First-principles data

With r2SCAN, we obtain for LiCuS4 (Pna21) a second-highest principal plasma energy divided by the highest of 0.98 and a CIELAB a* − b* of 26.
Calculations on Ca6GaSiN2 (P4/mmm) with r2SCAN yield a computed band gap of 0.00 eV.
Calculations on PbTa2O6 (P-31m) with PBEsol yield an E_f of -2.58 eV atom⁻¹.
Calculations on rubidium hexafluoroplatinate(IV) (P-3m1) (shear strain of +2.25% between the [11-20] and [1-100] directions) with r2SCAN yield a static dielectric constant of 5.5.
Calculations on In2 P2 Zn1 (Cm) with r²SCAN+rVV10 yield a theoretical density of 4.43 g/cm³ and an E_coh of 2.96 eV atom⁻¹.
With r2SCAN, we obtain for beta1-Cu3Al (Fm-3m) (at 5 GPa) an atomic volume of 11.7 Å3/atom.
With HSE06, we obtain for Dy1 Li1 O2 (P21/c) a theoretical density of 6.46 g/cm³ and an energy above the convex hull of competing phases of 9 meV atom⁻¹.
With EAM (force field), we obtain for Al5 Cu1 Mo1 W1 (P4/mmm) (remark: without LO-TO splitting) a top zone-centre optical mode of 288 cm-1.
Calculations on wurtzite zinc(II) sulfide (P63mc) (+2.25% biaxial strain parallel to (0001)) with Stillinger-Weber (force field) yield a lowest Γ-point phonon frequency excluding acoustic modes (imaginary reported as negative) of 88.68 cm-1.
Calculations on calcium ferrate(IV) (Pnma) with r²SCAN+U yield an E_f of -2.23 eV atom⁻¹.
With PET-OMat-S (machine-learned potential), we obtain for Nb1 Ta1 (Pm-3m) (remark: without LO-TO splitting) a top zone-centre optical mode of 191 cm-1.
Calculations on BaZnPF (P4/nmm) with DD-RSH-CAM with spin-orbit coupling yield a computed band gap of 1.73 eV.
With HSE06, we obtain for chalcopyrite AGS an E_f of -0.64 eV atom⁻¹. In experiments on it, the formation enthalpy is -302.8 kJ/mol (298 K, EMF).
With optB86b-vdW, we obtain for I1 Se4 Zr1 (Cmc21) a theoretical density of 5.11 g/cm³ and a Fermi-level density of states of 0.378 per eV per atom.
With Boltzmann equation in PET-MAD, on a structure that the potential relaxed and DFT didn't, we obtain for tungstic oxide (Pnma) (temperature: 300) an isotropic average of the lattice thermal conductivity κl at 300 K from MLP-based BTE calculations of 8.36 W/m-K, a BTE-calculated κ_latt in the direction of easiest heat flow at 300 K (ML interatomic potential) of 14.70 W/m-K, a lattice thermal conductivity along the least conductive direction at 300 K (BTE, machine-learned potential) of 1.51 W/m-K, a ratio of largest to smallest principal lattice thermal conductivity at 300 K from the phonon Boltzmann equation with a machine-learnt potential of 9.71, an isotopically pure mean κL at 300 K (MLIP, BTE) of 8.38 W/m-K and a MLIP-predicted mean relative line width of the phonon modes at 300 K from the Peierls-Boltzmann equation of 2.8 %.
With PBEsol, we obtain for antifluorite dimagnesium silicide a polycrystalline shear modulus in the Voigt-Reuss-Hill approximation of 46.23 GPa, an E_VRH of 108.8 GPa, a stiffness matrix element C11 of 118.8 GPa, a stiffness matrix element C12 of 24.73 GPa, a stiffness matrix element C44 of 45.71 GPa and a VRH Poisson's ratio of 0.177. Experimentally, it has a shear modulus of 47.6 GPa (Voigt average from measured stiffnesses), a Young's modulus of 120 GPa (antifluorite), a C11 of 121 GPa (single crystal, 298 K, adiabatic), a C12 of 22 GPa (single crystal, 298 K, adiabatic), a C44 of 46.4 GPa (sound velocities) and a Poisson's ratio of 0.18.